Computed values

r2SCAN gives Tl₃MnCr₃Se₈ in #166 an energy above the hull (EAH) of 4 meV atom⁻¹, a cohesive energy of 3.39 eV per atom, a N(E_F) of 0.14 per eV per atom, a bare Sommerfeld coefficient of 5.1 mJ/(mol K²), a density ρ of 6.57 g/cm^3 and a formation energy with SOC of -0.687 eV per atom. r2SCAN predicts that La₅ZnPb₃ in #193 has an energy above the hull (EAH) of 38 meV atom⁻¹, a cohesive energy of 3.98 eV per atom, a N(E_F) of 0.77 per eV per atom, a bare Sommerfeld coefficient of 16.20 mJ/(mol K²), a density ρ of 7.88 g/cm^3 and a formation energy with SOC of -0.714 eV per atom. r2SCAN+rVV10 predicts that amorphous Si59Ca18P17Al6 oxide (remark: a learned potential made the glass) has a vibrational entropy S_vib at 300 K of 1.86 k_B per atom and a zero-point energy per atom of 98.5 meV atom⁻¹. r2SCAN+U gives Sr₂NiMoO₆ (strontium nickel molybdate) in #87 an isochoric heat capacity C_V at T = 50 K of 38 J/(mol K), an isochoric heat capacity C_V at T = 100 K of 95 J/(mol K), an isochoric heat capacity C_V at T = 200 K of 164 J/(mol K), an isochoric heat capacity C_V at T = 298 K of 199 J/(mol K), an isochoric heat capacity C_V at T = 600 K of 234 J/(mol K) and an isochoric heat capacity C_V at T = 1000 K of 243 J/(mol K). Experimentally, it has a heat capacity of 202.3 J/(mol K) (298.15 K, adiabatic calorimetry).